Q: What does r2SCAN give for orthorhombic Zr2Tc (No. 63)?
A: The formation energy per atom is -0.31 eV/atom.

Task: estimate the r2SCAN+rVV10 result for trigonal Ti2CH2 (No. 164).
Answer: formation energy per atom -0.86 eV/atom

Q: What does r2SCAN+rVV10 give for AgSrO2 (Cmcm)?
A: The formation energy per atom is -1.64 eV/atom.

Task: estimate the LDA result for cubic LiMgRhSn (No. 216).
Answer: formation energy per atom -0.57 eV/atom

Q: What does r2SCAN+rVV10 give for triclinic AgTa2F12 (No. 2)?
A: The formation energy per atom is -3.07 eV/atom.

Q: What does r2SCAN give for In2Ga4O9 (P-3c1)?
A: The formation energy per atom is -1.96 eV/atom.

Task: estimate the r2SCAN result for monoclinic YMgPt4B4 (No. 5).
Answer: formation energy per atom -0.62 eV/atom

Q: What does r2SCAN give for rhombohedral CsTaWO6 (No. 160)?
A: The formation energy per atom is -2.42 eV/atom.

Task: estimate the r2SCAN result for Ca8SnO6 (Cmmm).
Answer: formation energy per atom -2.53 eV/atom

Q: What does r2SCAN give for Chevrel-phase YMo6S8 (R-3)?
A: The formation energy per atom is -1.06 eV/atom.

Q: What does PBEsol give for RuSi3O8 (Immm) (remark: not the ground state)?
A: The formation energy per atom is -2.31 eV/atom.

Task: estimate the r2SCAN result for CoFe2Se4 (C2/m).
Answer: formation energy per atom -0.29 eV/atom

Task: estimate the r2SCAN result for KAgPdF6 (I-4).
Answer: formation energy per atom -1.85 eV/atom

Task: estimate the r2SCAN+rVV10 result for orthorhombic Na2ReP2 (No. 72).
Answer: formation energy per atom -0.43 eV/atom

Q: What does r2SCAN give for tetragonal BaLaNiO4 (No. 107)?
A: The formation energy per atom is -2.58 eV/atom.

Task: estimate the r2SCAN result for hexagonal Re2AlB (No. 194).
Answer: formation energy per atom -0.08 eV/atom

Task: estimate the r2SCAN+rVV10 result for Na3Co3Te2O12 (P-1).
Answer: formation energy per atom -1.40 eV/atom

In experiments on GaPO4 (trigonal, P3121), the formation enthalpy is -1413 kJ/mol.
Q: What does HSE06 give for CrVO4-type GaPO4 (Cmcm)?
A: The formation energy per atom is -2.18 eV/atom.

Q: What does r2SCAN give for trigonal Ag3Sb2Br9 (No. 143)?
A: The formation energy per atom is -0.56 eV/atom.

Task: estimate the r2SCAN result for orthorhombic CaMg4Pb2Ge (No. 38).
Answer: formation energy per atom -0.27 eV/atom

Task: estimate the r2SCAN+U result for RbFePdF6 (F-43m).
Answer: formation energy per atom -2.35 eV/atom

When Li7Sn2 (Cmmm) is measured, the formation enthalpy is -366 kJ/mol (taking Li₁₃Sn₅'s enthalpy from a CALPHAD assessment, at 298 K, from hydrogen sorption equilibria).
Task: estimate the r2SCAN result for orthorhombic Li7Sn2 (No. 74).
Answer: formation energy per atom -0.36 eV/atom

In experiments on Na2Te (Fm-3m), the formation enthalpy is -84 kcal/mol (298 K).
Task: estimate the r2SCAN+rVV10 result for antifluorite Na2Te.
Answer: formation energy per atom -1.10 eV/atom

Task: estimate the PBE result for Zr5Sb3 (P63/mcm).
Answer: formation energy per atom -0.68 eV/atom